| crystal | space group | system | measured | functional | remark | result |
|---|---|---|---|---|---|---|
| BaTiGe2O7 | C2 | electrons | - | r2SCAN with spin–orbit coupling | The electrons are so heavy that they may hop rather than move in bands, which the calculation assumes | highest power factor over relaxation time (300 K) 9.8 ×10¹⁰ W/(m K² s); highest power factor over relaxation time (600 K) 6.6 ×10¹⁰ W/(m K² s); highest power factor over relaxation time (900 K) 4.9 ×10¹⁰ W/(m K² s) |
| Sr2Cu2ZnO2S2 | I4/mmm | - | - | GW (G0W0 from r2SCAN) | - | quasiparticle weight at valence top 0.73; quasiparticle weight at conduction bottom 0.81 |
| RbCrH2F6 | C2/c | - | - | r2SCAN+U+rVV10 | - | volume 13 Å³ per atom |
| Cu2HfTe3 | C2/m | - | - | DFT (r2SCAN) | - | bulk over shear modulus 1.76; longitudinal sound speed 3.26 km/s; transverse sound speed 1.85 km/s; mean sound speed 2.06 km/s; Debye temperature 210 K; minimum lattice thermal conductivity 0.45 W/(m K) |
| Y2CoAgO6 | R-3 | - | - | DFT-PBEsol | doubtful | largest spin moment on one atom 0.882 μB |
| BaPt2O4 | I4_1/a | - | - | DFT (r2SCAN) | - | states at Fermi level with spin-orbit coupling 0.50 per eV per atom |
| Mn4Si7 | P-4c2 | - | - | DFT (r2SCAN) | - | hole mass (in the ab plane) 3.5 m_e; hole mass (along c) 4.6 m_e |
| La2Pd4GeAs3 | P-4m2 | - | - | DFT (r2SCAN) | - | unscreened plasma energy of free electrons 3.70 eV; least unscreened plasma energy over polarisations 2.64 eV; lowest plasmon 13.07 eV; sunlight absorbed by an opaque piece 46 %; daylight through a 10 nm film 31 %; width of hyperbolic range 0.00 eV |
| HP2-SiS2 | P21/c | Mn on Si's site, site 4e at 0.2 0.13 0.66 | - | r2SCAN with HSE06 band edges | further charges may be stable | transition level above valence band (0/-1) 1.75 eV; transition level below conduction band (0/-1) 2.12 eV; transition level above valence band (-1/-2) 2.87 eV; transition level below conduction band (-1/-2) 0.99 eV |
| Pm5Sm3N8 | R-3m | - | - | DFT (r2SCAN) | 4f levels left out | energy above hull 1 meV/atom; density 8.13 g/cm³ |
| LaY0.625In0.375O3 | Pnma | random alloy | - | DFT (r2SCAN) | - | volume 15 Å³ per atom |
| Co4Pd3Ni3 | P3m1 | point defect Cu_Ni (next to 9 Ni and 3 Pd), 16.7% Cu substitution | - | OFR2 | - | density of states within about 0.4 eV of the Fermi level 1.070 states/eV per atom; spin polarisation near the Fermi level -65.50 %; net spin moment of the cell 19.58 μB; largest spin moment on one atom 1.940 μB |
| La2Si2O7 glass | - | point defect Pt_i, mean of the individual site values | - | hybrid DFT (HSE06) | this method missed its lab check; a learned potential made the glass; often inside a band | vertical level above valence band (charge +2 to +3) -0.51 eV; vertical level below conduction band (charge +2 to +3) 6.35 eV |
| Ga3Ge | Pm-3m | - | - | DFT (r2SCAN) | - | permittivity at 633 nm (ε1) -60; permittivity at 633 nm (ε2) 21 |
| Na3Yb2(BO3)3 | Amm2 | - | - | DFT (r2SCAN) | - | distance to the next valence band of its spin 0.09 eV |
| TlCrGe2Cl8 | P-3 | - | - | r2SCAN+U+rVV10 | - | mean Bader basin volume (Tl) 31.2 Å³; mean Bader basin volume (Cr) 9.0 Å³; mean Bader basin volume (Ge) 18.2 Å³; mean Bader basin volume (Cl) 27.8 Å³ |
| Sn2LaTaO6 | R-3 | - | - | DFT-PBEsol | - | hole mass (harmonic mean over directions) 0.666 m_e; shear modulus (Hill average) 34.63 GPa; Young's modulus (Hill average) 90.66 GPa; elastic constant C11 137.5 GPa; elastic constant C12 94.95 GPa |
| C14H20CoN10O8 | P-1 | - | - | r2SCAN+rVV10 | - | energy above hull 127 meV/atom; cohesive energy 4.79 eV/atom; density 1.84 g/cm³ |
| C15 LaPt2 | Fd-3m | (111) surface, a half-occupied layer of La termination above 3 Pt | - | DFT (r2SCAN) | - | work function 2.5 eV |
| Zr5Sb3 | P6_3/mcm | - | band gap = 0 eV (metallic, no gap) | DFT (r2SCAN) | - | calculated band gap 0.0 eV |
| Sc4Al3N7 | C2/m | point defect V_Al (q = 0) (site 2 of 2), 42 atoms/cell | - | MS-B86bl | doubtful: the moment doesn't fit the electron count, so bands are partly filled on this k-mesh | net spin moment of the cell 1.522 μB; largest spin moment on one atom 0.267 μB |
| Ti4NbN4 | I4/m | neutral Ti-on-Nb antisite, 36-atom cell | - | HSE12 | - | density of states within about 0.4 eV of the Fermi level 0.301 states/eV per atom |
| Ba2Sr3Si7 | P-62m | - | - | DFT (r2SCAN) | - | mean Bader charge (Ba) 1.17 e; mean Bader charge (Sr) 1.30 e; mean Bader charge (Si) -0.89 e |
| BaPoO3 | R3c | - | - | DFT (r2SCAN) | - | volume 17 Å³ per atom |